{"formula": "Ni₂AuCuSn₄", "sg": "P-3m1, No. 164", "xc": "r2SCAN", "lattice constant a [Å]": 4.070, "lattice constant c [Å]": 10.38}
{"formula": "Ta2Ni3", "sg": "P4/nmm", "case": "+1% biaxial strain in the (001) plane", "xc": "r2SCAN", "lattice constant a [Å]": 3.177, "lattice constant c [Å]": 13.51, "density [g/cm³]": 13.11, "mean distance to the nearest neighbour [Å]": 2.586, "shortest distance from Ni to its first shell of neighbours [Å]": 2.582, "longest distance from Ni to its first shell of neighbours [Å]": 2.609}
{"formula": "rhombohedral Sb2Te3", "sg": "R-3m", "xc": "LAK", "lattice constant a [Å]": 4.406, "lattice constant c [Å]": 32.694, "lab value": "a = 4.271, c = 30.476 Å (tetradymite-type)"}
{"formula": "MgYAl4", "sg": "P-3m1", "xc": "r2SCAN", "lattice constant a [Å]": 5.519, "lattice constant c [Å]": 8.749, "density [g/cm³]": 3.182, "mean distance to the nearest neighbour [Å]": 2.845, "lab value": "MgYAl4 (MgZn2 type, P63/mmc): density 3.48 g/cm³ (X-ray density, X-ray diffraction)"}
{"formula": "B₆C", "sg": "R-3m, No. 166", "xc": "r2SCAN", "lattice constant a [Å]": 5.542, "lattice constant c [Å]": 12.21}
{"formula": "NbW₂MoS₈", "sg": "P3m1, No. 156", "case": "-2.4% uniaxial strain along [1-100]", "xc": "r2SCAN+rVV10", "lattice constant a [Å]": 3.160, "lattice constant c [Å]": 24.84, "density [g/cm³]": 6.190, "mean distance to the nearest neighbour [Å]": 2.403, "shortest distance from S to its first shell of neighbours [Å]": 2.391, "longest distance from S to its first shell of neighbours [Å]": 2.447}
{"formula": "LaTl2P2S7", "sg": "C2/m", "case": "Zn substituting for Tl (3-fold site), 12.5% Zn", "xc": "r2SCAN", "lattice constant a [Å]": 20.91, "lattice constant b [Å]": 6.780, "lattice constant c [Å]": 9.681, "mean distance from the doped site to its 3 nearest neighbours [Å]": 2.240, "change in volume per atom [%]": 2.102}
{"formula": "C₅H₄N₂Se₂", "sg": "P2₁/m, No. 11", "xc": "r2SCAN+D3(BJ)", "lattice constant a [Å]": 6.803, "lattice constant b [Å]": 5.626, "lattice constant c [Å]": 8.200, "density [g/cm³]": 2.711, "mean distance to the nearest neighbour [Å]": 1.259, "β of the conventional cell [°]": 102.6}
{"formula": "CaPdO₃", "sg": "P6₃22, No. 182", "xc": "r2SCAN", "lattice constant a [Å]": 5.423, "lattice constant c [Å]": 5.312, "density [g/cm³]": 4.774, "mean distance to the nearest neighbour [Å]": 2.085}
{"formula": "ZnGaAlS₄", "sg": "I-4, No. 82", "case": "Bi atom occupying a Zn lattice site, 1 in 5", "xc": "r2SCAN", "lattice constant a [Å]": 5.478, "lattice constant c [Å]": 10.21, "mean distance from the doped site to its 4 nearest neighbours [Å]": 2.756, "change in volume per atom [%]": 4.806}
{"formula": "CsBi₄Te₆", "sg": "C2/m, No. 12", "xc": "r2SCAN+rVV10", "lattice constant a [Å]": 52.026, "lattice constant b [Å]": 4.397, "lattice constant c [Å]": 14.530, "cell angle β [degrees]": 101.23, "lab value": "a = 51.92, b = 4.402, c = 14.512 Å (single crystal, 293 K, single-crystal X-ray diffraction, on the paper's own axes)"}
{"formula": "CoCuIn₃", "sg": "P3m1, No. 156", "case": "+3% biaxial strain in the (11-20) plane", "xc": "r2SCAN", "lattice constant a [Å]": 4.501, "lattice constant c [Å]": 5.484, "density [g/cm³]": 8.293, "mean distance to the nearest neighbour [Å]": 2.663, "shortest distance from Cu to its first shell of neighbours [Å]": 2.706, "longest distance from Cu to its first shell of neighbours [Å]": 3.107}
{"formula": "Mn₃Pt₂", "sg": "P4/mmm, No. 123", "xc": "PBEsol", "remark": "not the ground state; doubtful", "lattice constant a [Å]": 2.813, "lattice constant c [Å]": 17.20, "density [g/cm³]": 13.54, "mean distance to the nearest neighbour [Å]": 2.606, "shortest distance from Pt to its first shell of neighbours [Å]": 2.649, "longest distance from Pt to its first shell of neighbours [Å]": 2.813}
{"formula": "Ru₇Pt", "sg": "Fmm2, No. 42", "case": "+2% uniaxial strain along [010]", "xc": "r2SCAN", "lattice constant a [Å]": 5.410, "lattice constant b [Å]": 8.770, "lattice constant c [Å]": 9.374, "density [g/cm³]": 13.48, "mean distance to the nearest neighbour [Å]": 2.674, "shortest distance from Ru to its first shell of neighbours [Å]": 2.666}
{"formula": "cubic BAs", "xc": "revPBE+D3", "lattice constant a [Å]": 4.743, "lab value": "a = 4.777 Å"}
{"formula": "SnSi₃", "sg": "Imm2, No. 44", "xc": "HSE06", "lattice constant a [Å]": 4.027, "lattice constant b [Å]": 13.26, "lattice constant c [Å]": 6.984, "density [g/cm³]": 3.616, "mean distance to the nearest neighbour [Å]": 2.416, "shortest distance from Si to its first shell of neighbours [Å]": 2.372}